First-principles data

Formula; Symmetry; System; measured; Theory; Remark; Result
Ti2N; P-3m1; -; Ti2N (P42/mnm): formation enthalpy = -397.4 kJ/mol (handbook value quoted as experimental); DFT (r2SCAN); -; energy of formation -1.4 eV per atom
trigonal aluminum telluride AlTe; P-3m1, trigonal; -; -; hybrid DFT (HSE06); -; calculated band gap 1.5 eV
tetragonal CuInGeS4; I-4, tetragonal; -; -; DFT (r2SCAN); -; "elastic constant (C11) 62.8 GPa; elastic constant (C12) 25.9 GPa; elastic constant (C13) 38.9 GPa; elastic constant (C33) 64.4 GPa; elastic constant (C44) 34.9 GPa; elastic constant (C66) 26.3 GPa"
monoclinic Ca5Ge2N6; C2/c, monoclinic; holes in the valence band; -; HSE06 with spin–orbit coupling; -; "Seebeck coefficient at 900 K (doping 1e+18 per cm³) 746 μV/K; Seebeck coefficient at 900 K (doping 1e+19 per cm³) 548 μV/K; Seebeck coefficient at 900 K (doping 1e+20 per cm³) 351 μV/K; Seebeck coefficient at 900 K (doping 1e+21 per cm³) 161 μV/K"
CaCrP2O7; P-1; -; -; hybrid DFT (HSE06); -; calculated least direct gap 4.67 eV
Na3V5Se10; P1; -; -; DFT (r2SCAN); -; "nearest neighbours (V–Se) 2.43 Å; nearest neighbours (Na–Se) 2.89 Å"
tetragonal potassium copper oxide KCu3O4; P4/mmm, tetragonal; -; -; r2SCAN+U; -; "shear modulus 32 GPa; Young's modulus 81 GPa"
monoclinic cesium gallium bromide CsGaBr3; P2_1/c, monoclinic; -; -; r2SCAN+rVV10; -; "nearest neighbours (Ga–Ga) 2.37 Å; nearest neighbours (Ga–Br) 2.38 Å; nearest neighbours (Cs–Br) 3.61 Å"
Os(0001) on a polar orthorhombic hafnia-structured HfO2(210) substrate; -; -; -; r2SCAN+rVV10; this method failed a lab check: a work of adhesion's change between two substrates; "work of separation 1.99 J/m²; work of adhesion (at most twice the metal's surface energy) 1.99 J/m²; contact angle 117 degrees"
LaAgO3; R-3c; -; -; DFT (r2SCAN); -; "wavelength (dip in reflectance) 580 nm; reflectance (dip in reflectance) 22 %"
intermetallic MnCoPtGa; -; (110)-oriented film, roughly 8 Å in thickness, outermost Co sites occupied by Fe; -; DFT (r2SCAN); -; work function 4.6 eV
tetragonal (NH4)3KCu2Cl8·4H2O; P-4, tetragonal; -; -; r2SCAN+rVV10; -; net moment 0.1 μB per atom
tetragonal intermetallic TiFe2In; P4/mmm, tetragonal; -; -; MACE-MPA-0 (machine-learned potential); -; energy of formation 0.0 eV per atom
Cd4BeS5; I-4; Al on Be's site, in the growth that favours it most; -; r2SCAN with HSE06 band edges; -; formation energy with Fermi level in mid gap -0.90 eV
monoclinic manganese gallium selenide Mn2Ga3Se6; C2/m, monoclinic; -; -; r2SCAN+rVV10; -; calculated band gap 0.9 eV
monoclinic Sn7S5Se2; C2/m, monoclinic; -; -; DFT (PBEsol); -; energy of formation -0.5 eV per atom
tetragonal Eu2MnSi2O7; P-42_1m, tetragonal; -; -; r2SCAN+U; -; "electron mass (in the ab plane) 0.52 m_e; electron mass (along c) 0.59 m_e"
monoclinic barium arsenide BaAs2; Pc, monoclinic; conduction electrons; -; HSE06 with spin–orbit coupling; -; "Seebeck coefficient at 300 K (doping 1e+18 per cm³) -451 μV/K; Seebeck coefficient at 300 K (doping 1e+19 per cm³) -257 μV/K; Seebeck coefficient at 300 K (doping 1e+20 per cm³) -93 μV/K; Seebeck coefficient at 300 K (doping 1e+21 per cm³) -53 μV/K"
tetragonal intermetallic Hf2ZrCo; P4/mmm, tetragonal; -; -; DFT (r2SCAN); -; "states at the Fermi level per eV per atom of its element (Hf 5d) 0.74; states at the Fermi level per eV per atom of its element (Zr 4d) 0.94; states at the Fermi level per eV per atom of its element (Co 3d) 0.29"
Li4Sc3GaS8; R-3m; -; -; DFT (r2SCAN); -; distance to the next valence band 0.00 eV
Ba2PdTeO6; C2/m; -; -; r2SCAN shifted to the HSE06 gap; -; "calculated onset above band gap 0.20 eV; onset of direct absorption at 10 per μm 3.68 eV; direct absorption at 589 nm 0.00 per μm; efficiency of an ideal solar cell 0.5 μm thick by direct absorption 9.2 %"
orthorhombic HfGeTe4; Cmc2_1, orthorhombic; temp. 300 K; -; r2SCAN+rVV10; -; "lattice thermal conductivity 3.3 W/(m K); isotopically pure lattice thermal conductivity 3.3 W/(m K); lattice thermal conductivity in 100 nm grains 2.0 W/(m K); lattice thermal diffusivity 2.4 mm²/s; isochoric heat capacity 1.35 MJ/(m³ K); heat capacity weighted anharmonic linewidth percent of frequency 1.2"
rhombohedral francium silver gallium fluoride Fr2AgGa3F12; R-3m, rhombohedral; -; -; DFT (r2SCAN); -; "mean Bader basin volume (Fr) 40.3 Å³; mean Bader basin volume (Ag) 19.8 Å³; mean Bader basin volume (Ga) 6.4 Å³; mean Bader basin volume (F) 14.4 Å³"
MgPd7; Fm-3m; -; -; DFT (r2SCAN); -; "mean Bader charge (Mg) 1.63 e; mean Bader charge (Pd) -0.23 e"
tetragonal GeW2O6; I4/mmm, tetragonal; -; -; DFT (r2SCAN); -; net moment 0.0 μB per atom
orthorhombic lithium chromium chloride LiCrCl4; Imma, orthorhombic; temp. 300 K; -; r2SCAN+U; -; "lattice thermal conductivity (a) 5.2 W/(m K); lattice thermal conductivity (b) 1.3 W/(m K); lattice thermal conductivity (c) 1.3 W/(m K)"
MgScGaS4; Pnma; -; -; DFT (r2SCAN); -; mean electron mass 1.20 electron masses
monoclinic intermetallic La5RuPt2; C2/m, monoclinic; -; -; DFT (r2SCAN); -; "nearest neighbours (La–Ru) 2.80 Å; nearest neighbours (La–Pt) 2.92 Å"
hexagonal Tb2OSeF2; P6_3/m, hexagonal; -; -; DFT (r2SCAN); 4f levels left out; calculated band gap 3.3 eV
orthorhombic intermetallic NiPt4Al; Cmmm, orthorhombic; -; -; DFT (r2SCAN); -; "permittivity at 633 nm (ε1) -12; permittivity at 633 nm (ε2) 28"
Sc6AgIn3; P21/m; -; -; DFT (r2SCAN); -; "electrons per atom (filled shells, Sc 3d) 1.8; band centre from the Fermi level (filled shells, Sc 3d) -1.30 eV; electrons per atom (filled shells, Ag 4d) 9.7; band centre from the Fermi level (filled shells, Ag 4d) -5.21 eV; electrons per atom (filled shells, In 5s) 1.2; band centre from the Fermi level (filled shells, In 5s) -5.90 eV"
monoclinic Sc2(SeO3)(SeO4)(TeO3); P2_1/c, monoclinic; -; -; DFT (r2SCAN); -; "rms displacement along one axis at 0 K (Sc) 0.044 Å; rms displacement along one axis at 0 K (Te) 0.035 Å; rms displacement along one axis at 0 K (Se) 0.039 Å; rms displacement along one axis at 0 K (O) 0.065 Å"